DFT results

Q: What does r2SCAN give for ZnIn3AsSe4 (space group P1)?
A: The theoretical min. direct gap is 1.265 eV.

Task: estimate the vdW-DF-cx result for ordered Mg$_{0.5}$Zn$_{0.5}$O (space group P3m1) (+4.5% [0001] uniaxial strain, lateral dimensions fixed).
Answer: theoretical min. direct gap 1.681 eV
Measurements on Mg0.5Zn0.5O (alloy, P63mc) find a band gap of 4.5 eV (film).

Task: estimate the HSE06 result for ordered Sc$_{0.25}$Ga$_{0.25}$Al$_{0.5}$N (space group P-42m).
Answer: theoretical min. direct gap 4.726 eV

Q: What does PBE0 give for Cd$_2$Zn$_4$S$_5$Se (space group R3m)?
A: The theoretical min. direct gap is 3.006 eV.